Experimentally, Ca2P2O7 (P21/c) has a refractive index of 1.584 (α, at 589 nm, least principal value). With HSE06, we obtain for monoclinic calcium pyrophosphate (space group P2<sub>1</sub>/c) a high-frequency dielectric constant of 2.55, an index of refraction of 1.60, a birefringence magnitude of 0.015, a reflectivity below the band gap of 0.053 and an electronic dipole polarizability of 11.6 Å³ per formula unit. Calculations on rhombohedral Au1 Mg3 Rb1 Te4 (space group R-3m) with HSEsol yield a high-frequency dielectric constant of 5.04, a frequency of the lowest-lying optic mode at the zone centre of 28 cm⁻¹ and a highest zone-centre vibrational frequency including the LO shift of 286 cm⁻¹. Calculations on orthorhombic F1 Ge1 O4 P1 (space group Pnma) with r²SCAN yield a high-frequency dielectric constant of 2.78, an ionic permittivity of 4.65, an index of refraction of 1.67, a birefringence magnitude of 0.073, a reflectivity below the band gap of 0.063 and an electronic dipole polarizability of 6.81 Å³ per formula unit. With r²SCAN and r²SCAN+rVV10, we obtain for cubic Nb1 Se4 Tl3 (space group I-43m) a high-frequency dielectric constant of 7.67, an ionic permittivity of 10.9, an index of refraction of 2.77, a birefringence magnitude of 0.000, a reflectivity below the band gap of 0.220 and an electronic dipole polarizability of 39.9 Å³ per formula unit. When CdO (Fm-3m) is measured, the electronic permittivity is 5.4. When CdO (phase not stated) is measured, the refractive index is 2.49 (lithium light). Calculations on hexagonal cadmium oxide (space group P6<sub>3</sub>/mmc) with HSE06 yield a high-frequency dielectric constant of 4.62, an index of refraction of 2.15, a birefringence magnitude of 0.044, a reflectivity below the band gap of 0.133 and an electronic dipole polarizability of 4.00 Å³ per formula unit. Calculations on monoclinic B2 Ca3 S6 (space group C2/c) with r²SCAN yield a high-frequency dielectric constant of 4.63, an ionic permittivity of 6.66, an index of refraction of 2.15, a birefringence magnitude of 0.206, a reflectivity below the band gap of 0.134 and an electronic dipole polarizability of 29.8 Å³ per formula unit. With HSE06, we obtain for Cs3TiF7 (space group P4/mbm) a high-frequency dielectric constant of 2.26, an index of refraction of 1.50, a birefringence magnitude of 0.014, a reflectivity below the band gap of 0.040 and an electronic dipole polarizability of 15.8 Å³ per formula unit. Calculations on monoclinic La2 Mg1 Nb1 O6 (space group P2<sub>1</sub>/c) with r²SCAN and HSE06 yield a high-frequency dielectric constant of 4.66, an ionic permittivity of 19.9, an index of refraction of 2.16, a birefringence magnitude of 0.051, a reflectivity below the band gap of 0.135 and an electronic dipole polarizability of 16.9 Å³ per formula unit. With HSE06, we obtain for tetragonal Ba1 Ni2 O7 Sn2 (space group I4/mmm) a high-frequency dielectric constant of 4.22, an index of refraction of 2.06, a birefringence magnitude of 0.011, a reflectivity below the band gap of 0.119 and an electronic dipole polarizability of 18.1 Å³ per formula unit. Calculations on rhombohedral Pa1 Sc1 Se4 (space group R-3m) with r²SCANh yield a high-frequency dielectric constant of 11.66, a frequency of the lowest-lying optic mode at the zone centre of 64 cm⁻¹ and a highest zone-centre vibrational frequency including the LO shift of 243 cm⁻¹. With r²SCAN, we obtain for orthorhombic Ba1 Ca1 Ga4 O8 (space group Imm2) a high-frequency dielectric constant of 3.32, an ionic permittivity of 8.01, an index of refraction of 1.82, a birefringence magnitude of 0.043, a reflectivity below the band gap of 0.085 and an electronic dipole polarizability of 20.3 Å³ per formula unit. With HSE06, we obtain for ZrSe2 (space group P63mc) a high-frequency dielectric constant of 9.20, an index of refraction of 3.03, a birefringence magnitude of 0.981, a reflectivity below the band gap of 0.254 and an electronic dipole polarizability of 13.6 Å³ per formula unit. With HSE06, we obtain for monoclinic Ag1 Ga1 S1 Se1 (space group Cc) a high-frequency dielectric constant of 6.35, an index of refraction of 2.52, a birefringence magnitude of 0.074, a reflectivity below the band gap of 0.186 and an electronic dipole polarizability of 14.1 Å³ per formula unit. With r²SCAN, we obtain for Zn3Al2SeS5 (space group R3) a high-frequency dielectric constant of 5.07, an ionic permittivity of 3.04, an index of refraction of 2.25, a birefringence magnitude of 0.011, a reflectivity below the band gap of 0.148 and an electronic dipole polarizability of 32.1 Å³ per formula unit. Experimentally, Ga2S3 (β, monoclinic, Cc) has a size of the birefringence of 0.0239 (single crystal). Experimentally, Ga2S3 (γ, F-43m) has an electronic permittivity of 5.8 (298 K, infrared reflectivity). Calculations on monoclinic gallium(III) sulfide (space group Cm) with r²SCAN and r²SCAN+rVV10 yield a high-frequency dielectric constant of 4.93, an ionic permittivity of 3.20, an index of refraction of 2.22, a birefringence magnitude of 0.126, a reflectivity below the band gap of 0.143 and an electronic dipole polarizability of 15.8 Å³ per formula unit. Calculations on HfOS (space group P213) with HSE06 yield a high-frequency dielectric constant of 6.17, an index of refraction of 2.48, a birefringence magnitude of 0.000, a reflectivity below the band gap of 0.181 and an electronic dipole polarizability of 6.92 Å³ per formula unit. Calculations on monoclinic C1 Gd2 N6 Si4 (space group P2<sub>1</sub>/c) with r²SCAN and HSE06 yield a high-frequency dielectric constant of 5.19, an ionic permittivity of 11.7, an index of refraction of 2.28, a birefringence magnitude of 0.041, a reflectivity below the band gap of 0.152 and an electronic dipole polarizability of 21.4 Å³ per formula unit. With r²SCAN, we obtain for HfSnF6 (space group Fm-3m) (remark: has imaginary modes) a high-frequency dielectric constant of 2.26, an ionic permittivity of 10.9, an index of refraction of 1.50, a birefringence magnitude of 0.000, a reflectivity below the band gap of 0.041 and an electronic dipole polarizability of 12.1 Å³ per formula unit. Calculations on Ni2Sc2O7 (space group Fd-3m) with HSE06 yield a high-frequency dielectric constant of 8.62, an index of refraction of 2.94, a birefringence magnitude of 0.000, a reflectivity below the band gap of 0.242 and an electronic dipole polarizability of 18.1 Å³ per formula unit. With r²SCAN, we obtain for monoclinic Al2 Ca3 P4 (space group C2/c) a high-frequency dielectric constant of 7.69, an ionic permittivity of 8.88, an index of refraction of 2.77, a birefringence magnitude of 0.135, a reflectivity below the band gap of 0.221 and an electronic dipole polarizability of 33.0 Å³ per formula unit. With r²SCAN+U and HSE06, we obtain for Nd2Mo2O7 (space group I41/a) a high-frequency dielectric constant of 6.03, an ionic permittivity of 20.1, an index of refraction of 2.45, a birefringence magnitude of 0.012, a reflectivity below the band gap of 0.177 and an electronic dipole polarizability of 21.8 Å³ per formula unit. Measurements on GeO2 (P42/mnm) find an electronic permittivity of 4.4 (along c). Measurements on GeO2 (amorphous) find a refractive index of 1.607 (at 589 nm). Measurements on GeO2 (hexagonal, P3121) find a size of the birefringence of 0.04. With r²SCAN, we obtain for monoclinic germanium dioxide (space group Cc) a high-frequency dielectric constant of 2.61, an ionic permittivity of 2.39, an index of refraction of 1.62, a birefringence magnitude of 0.007, a reflectivity below the band gap of 0.055 and an electronic dipole polarizability of 4.04 Å³ per formula unit. Calculations on monoclinic potassium hydrosulfide (space group P2<sub>1</sub>/m) with r²SCAN yield a high-frequency dielectric constant of 2.71, an ionic permittivity of 3.07, an index of refraction of 1.65, a birefringence magnitude of 0.061, a reflectivity below the band gap of 0.060 and an electronic dipole polarizability of 6.01 Å³ per formula unit. In experiments on K2PtF6 (P-3m1), the refractive index is 1.532 (single crystal, middle principal value). Calculations on trigonal potassium hexafluoroplatinate(IV) (space group P-3m1) with HSE06 yield a high-frequency dielectric constant of 2.29, an index of refraction of 1.51, a birefringence magnitude of 0.040, a reflectivity below the band gap of 0.042 and an electronic dipole polarizability of 9.48 Å³ per formula unit. Calculations on tetragonal Be1 P2 Si1 (space group I-42d) with HSE06 yield a high-frequency dielectric constant of 8.32, an index of refraction of 2.88, a birefringence magnitude of 0.013, a reflectivity below the band gap of 0.235 and an electronic dipole polarizability of 11.3 Å³ per formula unit. Calculations on orthorhombic As6 Ca5 Sn2 (space group Pbam) with r²SCAN and r²SCAN+rVV10 yield a high-frequency dielectric constant of 11.1, an ionic permittivity of 8.34, an index of refraction of 3.33, a birefringence magnitude of 0.163, a reflectivity below the band gap of 0.289 and an electronic dipole polarizability of 60.8 Å³ per formula unit. With r²SCAN, we obtain for Bi2O2Te (space group I4/mmm) a high-frequency dielectric constant of 13.4, an index of refraction of 3.65, a birefringence magnitude of 0.573, a reflectivity below the band gap of 0.325, an electronic dipole polarizability of 19.5 Å³ per formula unit and a highest LO frequency of the IR-active modes of 478 cm⁻¹. With HSE06, we obtain for rhombohedral scandium carbodiimide (space group R-3c) a high-frequency dielectric constant of 3.98, an index of refraction of 1.99, a birefringence magnitude of 0.651, a reflectivity below the band gap of 0.110 and an electronic dipole polarizability of 17.6 Å³ per formula unit. In experiments on ZnO (P63mc), the refractive index is 2.02 (average, white pigment). In experiments on ZnO (wurtzite, P63mc), the electronic permittivity is 3.75. In experiments on ZnO (zincite, P63mc), the size of the birefringence is 0.016 (at 589 nm, natural crystal, 99.63% ZnO). Calculations on cubic zinc oxide (space group F-43m) with r²SCAN yield a high-frequency dielectric constant of 4.51, an ionic permittivity of 4.75, an index of refraction of 2.12, a birefringence magnitude of 0.000, a reflectivity below the band gap of 0.129 and an electronic dipole polarizability of 3.04 Å³ per formula unit. With r²SCAN, we obtain for monoclinic Ba4 Cu2 O7 (space group P2<sub>1</sub>/c) a high-frequency dielectric constant of 6.26, an ionic permittivity of 9.16, an index of refraction of 2.50, a birefringence magnitude of 0.076, a reflectivity below the band gap of 0.184 and an electronic dipole polarizability of 31.7 Å³ per formula unit. Calculations on tetragonal Al1 F1 O3 Sr2 (space group P4/nmm) with HSE06 yield a high-frequency dielectric constant of 3.00, an index of refraction of 1.73, a birefringence magnitude of 0.015, a reflectivity below the band gap of 0.072 and an electronic dipole polarizability of 8.74 Å³ per formula unit. Calculations on orthorhombic B3 Be1 Cs1 O6 (space group Pna2<sub>1</sub>) with r²SCAN yield a high-frequency dielectric constant of 2.52, a frequency of the lowest-lying optic mode at the zone centre of 50 cm⁻¹, a highest zone-centre vibrational frequency including the LO shift of 1564 cm⁻¹ and an average frequency of the IR-active modes of 125 cm⁻¹.